* bismuth antimonide Bi7Sb3 (space group R3m, No. 160): r²SCAN+rVV10 D(E_F) with spin-orbit interaction 0.07 per eV per atom
* A-type cerium(III) oxide, T = 300 K: r²SCAN+U median mean free path of heat-carrying phonons 9.1 nm, median heat-carrier speed 2.8 km s⁻¹, median phonon scattering time for heat-carrying modes 3.6 ps
* C18H16O5 (space group P-1, No. 2): r²SCAN+rVV10 ΔE_f -0.21 eV per atom
* strontium nickel silver arsenide Sr2NiAgAs4 (space group Amm2, No. 38): r2SCAN meta-GGA ε′(633 nm) -0.64, imaginary part of the dielectric constant at a wavelength of 633 nm 8.7
* α-aluminum fluoride (space group R-3c, No. 167), magnesium-on-aluminum substitution: HSE06 hybrid DFT (remark: further charges may be stable) acceptor ionization energy (−/0) 1.24 eV, (−/0) defect level below the bottom of the conduction band 9.28 eV
* zinc gallium aluminum selenide Zn3GaAlSe6 (space group R3, No. 146), lithium-on-zinc substitution: DD-RSH-CAM (remark: further charges may be stable) (0/+) defect level above the top of the valence band 0.01 eV, donor ionization energy (0/+) 3.12 eV, acceptor ionization energy (−/0) 0.80 eV, (−/0) defect level below the bottom of the conduction band 2.33 eV
* barium tungsten nitride Ba3WN4 (space group Pbca, No. 61), face: (1 0 2): a learned potential, on slabs that it relaxed and DFT didn't Wulff-averaged surface energy from slabs optimized by a machine learning interatomic potential without DFT relaxation 0.76 J/m², fractional contribution of the dominant facet family to the Wulff surface area, using MLFF-relaxed rather than DFT-relaxed slabs 49 %, flatness of the equilibrium crystal shape from slabs relaxed with a machine-learning potential rather than DFT 1.178, elongation of the equilibrium crystal shape from slabs relaxed with a machine-learned potential rather than DFT 1.17, sphericity of the equilibrium crystal shape from slabs relaxed with a machine-learning potential rather than DFT 0.87, {102} contribution to the surface area of the equilibrium crystal shape (ECS), from slabs optimized with an ML potential rather than DFT 9 %
* MgSi2O5 (001) surface (space group Cmcm, No. 63), 4.8-Å-thick slab: HSE06 hybrid DFT theoretical min. direct gap 4.743 eV
* palladium copper phosphide Pd7CuP2 (space group I4/mmm, No. 139): r2SCAN meta-GGA ΔE_f -0.38 eV per atom
* TaSi2C3 (space group P3m1), (11-20) surface, 4.2 Å film: r2SCAN meta-GGA work function φ 4.53 eV
* ReBr3 (rhenium tribromide) (space group R-3m, No. 166): HSE06 hybrid DFT theoretical lowest direct bandgap 1.48 eV, theoretical band-gap energy (incl. SOC) 1.45 eV, theoretical spin-orbit-corrected direct band-gap energy 1.45 eV
* intermetallic Nb5Ru6Pt (001) surface (space group Immm, No. 71), 12.7-Å-thick slab: HSE06 hybrid DFT work function φ 4.57 eV
* intermetallic Pd2PtAu (space group R3m, No. 160): r2SCAN meta-GGA absorption cross section per unit volume of a small sphere in water from 400 to 700 nm 16 μm²/μm³, absorption cross section per unit volume of a small sphere in water from 700 to 1350 nm 3.5 μm²/μm³
* copper zinc scandium selenide CuZnScSe3 (space group Cm, No. 8): HISS (remark: doubtful) CBM effective mass 0.35 m_0
* CuAlTe2 (copper aluminum ditelluride) (space group I-42d, No. 122), fluorine-on-tellurium substitution, under the most favorable growth conditions for the defect: r²SCAN+rVV10 with HSE06 band edges E_form (E_F at midgap) 2.99 eV
* ferroelectric orthorhombic zirconia: r2SCAN meta-GGA mean linear CTE at 300 K 7.6 ppm/°C, mean CLTE, 300 K to 1000 K 8.8 ppm/°C, fully quasi-harmonic thermal expansion coefficient at 300 K 7.9 ppm/°C, thermodynamic Gruneisen parameter (300 K) 1.64, (∂P/∂T)_V at 300 K 4.5 MPa/K, relative volume increase due to zero-point motion 0.68 % of volume [expt.: ZrO2 (monoclinic, P21/c): linear thermal expansion coefficient = 7.72 10⁻⁶/K (298 to 1323 K)]
* CsGaTe2 (space group P42/m): r2SCAN meta-GGA wavenumber of the lowest-lying optical phonon at the Brillouin zone centre (negative if imaginary) 16.92 cm^-1, mean high-frequency relative permittivity 3.569, n_∞ (orientational average) 1.889
* Au2In3Ag (space group R3m): HISS near-Fermi-level density of states (DOS, window half-width ≈ 0.2 eV) 0.270 states/eV per atom
* Sc5NbRu6 (space group Immm): r²SCAN with the coupling to phonons Sommerfeld constant from r2SCAN with any spin-orbit coupling correction included 20.21 mJ/(mol K²)
* ordered AgAlTe0.5S1.5 (space group C2, No. 5), temperature: 300: Boltzmann equation in PET-MAD, on a structure that the potential relaxed and DFT didn't mean phonon thermal conductivity κ_ph at 300 K from the Peierls-Boltzmann equation with a learned interatomic potential 0.879 W m-1 K-1, lattice thermal conductivity along the most conductive direction at 300 K from the Boltzmann transport equation with a machine-learned potential 1.00 W m-1 K-1, lattice thermal conductivity along the least conductive direction at 300 K (BTE, machine-learned potential) 0.78 W m-1 K-1, κ_L anisotropy (max/min) at 300 K from the phonon BTE with an ML potential 1.28, κ_L,avg (300 K, isotopically pure, BTE, MLIP) 0.88 W m-1 K-1, mean ratio of phonon linewidth to phonon frequency at 300 K from the Boltzmann equation with MLIP force constants 4.20 %
* strontium titanium nitride SrTiN2 (space group P4/nmm, No. 129): r²SCAN + spin-orbit coupling (remark: The undoped crystal's own electrons and holes change the coefficient by 10 μV/K or more up to 10¹⁸ per cm³ at 900 K, and the second set's often at heavier doping and lower temperature too. Those values hang on the gap, and on giving electrons and holes the same relaxation time. r2SCAN usually makes a gap too narrow. HSE06 gives these bands a gap of 1.94 eV) σ/τ (undoped, 600 K) 0.00016 ×10¹⁸ per Ω m s, σ/τ (undoped, 900 K) 0.012 ×10¹⁸ per Ω m s
* tetragonal silicon disulfide: DFT (PBEsol) bulk modulus 27 GPa
* Fe3Pt (space group Pm-3n), (100) surface: r2SCAN meta-GGA specific surface energy 2.20 J/m²
* lithium lanthanum aluminum oxide Li2LaAlO4 (space group I-42m, No. 121): PBEsol ΔSCF, scaled to measurement est. first 4f-to-5d transition energy of Ce(III) in absorption 3.33 eV
* Na6OBr4 (space group R-3c, No. 167): r2SCAN meta-GGA ΔE_hull 34 meV atom⁻¹, cohesive energy 2.99 eV per atom, mass per unit volume 3.02 g/cm^3
* strontium tantalum oxide Sr4Ta2O9 (space group P-3c1, No. 165): r2SCAN meta-GGA static relative permittivity 13.5 [expt.: Sr4Ta2O9 (phase not stated): static permittivity = 38 (ceramic, at microwave frequency)]
* YLuO3 (space group R3c), (11-20) surface, 11.4 Å film: HSEsol surface ionization potential 6.57 eV
* Ru(0001) on Ta2O5(110) (B-type pentoxide structure): r²SCAN+rVV10 with HSE06 band edges E_c − E_F at the interface 1.88 eV
* La4AsSe3 (space group R-3m, No. 166): PET-OMat-S (machine-learned potential) (remark: without LO-TO splitting) maximum zone-center phonon frequency (no LO-TO splitting) 174 cm^-1
* Mg3Zn3Se5O (space group R32, No. 155): HSE06 hybrid DFT theoretical band-gap energy 0.58 eV
* Li6CoOF6 (space group C2/m, No. 12): r²SCAN+U ΔE_f -2.88 eV per atom
* intermetallic ErMgPd (space group P-62m, No. 189): r2SCAN meta-GGA reflectance trough wavelength 390 nm, R at the reflectance dip 38 %